With r2SCAN, we obtain for Rb3AcU2O9 in P-3m1 a r2SCAN gap without the coupling of 2.09 eV.
Calculations on tetragonal YCrO$_4$ in I4$_1$/a with r2SCAN+U yield a nearest neighbours (Cr–O) of 1.71 Å and a nearest neighbours (Y–O) of 2.33 Å.
Experimentally, unstrained Bi2O2Se (I4/mmm) has a hole mass of 0.3 m_e (single crystal, transverse, ARPES). Calculations on tetragonal Bi$_2$O$_2$Se in I4/mmm (-2.4% uniaxial strain along [100]) with HLE17 yield a hole mass (harmonic mean over directions) of 0.549 m_e.
Calculations on (NH4)2S5 in P21/c with r2SCAN+rVV10 yield a density of 1.70 g/cm³, an energy above competing phases of -24 meV/atom and a cohesive energy of 3.21 eV/atom.
Calculations on a vacant O site in tetragonal Li$_5$TlO$_4$ in P4$_2$/nmc (site 8g at 0.25 0.64 0.02) with r2SCAN with HSE06 band edges (remark: further charges may be stable) yield a zero phonon line (electron capture at charge +1) of 1.65 eV, a relaxation energy (electron capture at charge +1) of 0.80 eV, a mean phonon energy (electron capture at charge +1) of 52 meV, a lower bound on the Huang Rhys factor (electron capture at charge +1) of 15.5, a classical barrier to nonradiative capture (electron capture at charge +1) of 0.23 eV and an emission peak if radiative (electron capture at charge +1) of 0.85 eV.
With r2SCAN+U+rVV10, we obtain for monoclinic Mn$_3$F$_8$ in Cc a bulk modulus of 30 GPa.
With HSE06, we obtain for monoclinic Na$_2$AcNpO$_6$ in P2$_1$/c a computed band gap of 3.1 eV.
With r2SCAN, we obtain for NbNiRuZn in F-43m a reflectance (450 nm) of 56 %, a reflectance (550 nm) of 56 %, a reflectance (633 nm) of 56 % and a reflectance (650 nm) of 57 %.
With r2SCAN with HSE06 band edges, we obtain for a Sb dopant on a Zr site in HfZrO$_4$ in P2$_1$ (in the growth that favours it most) a formation energy with Fermi level in mid gap of 0.69 eV.
Calculations on monoclinic CsZnCl$_3$ in C2/m with HSE06 yield a computed least direct gap of 6.05 eV and a computed band gap with spin-orbit coupling of 6.04 eV.
Calculations on monoclinic Mg$_2$HfTiN$_4$ in P2/m with r2SCAN yield a computed least direct gap with spin-orbit coupling of 0.88 eV.
With r2SCAN+U, we obtain for TaVO4 in P21/c (at 600 K) a frequency below which heat is carried (50%) of 88 cm-1 and a frequency below which heat is carried (90%) of 261 cm-1.